First-principles data

[r2SCAN] orthorhombic CoMnB (Pmma, No. 51): rigidity modulus = 158 GPa, modulus of elasticity = 388 GPa, Poisson's coefficient ν = 0.23, calculated density = 7.45 g/cm³, bulk modulus (K) = 235 GPa, universal anisotropy factor AU = 0.25
[r2SCAN] hexagonal close-packed zinc: rigidity modulus = 44.4 GPa, Poisson's coefficient ν = 0.27, calculated density = 7.57 g/cm³, bulk modulus (K) = 67.4 GPa, universal anisotropy factor AU = 2.7; vs measured: shear modulus 39.6 GPa (single crystal, 295 K), Poisson's ratio 0.25 (hcp), density 7.133 g/cm³ (hexagonal, 293 K), bulk modulus 72 GPa (293 K)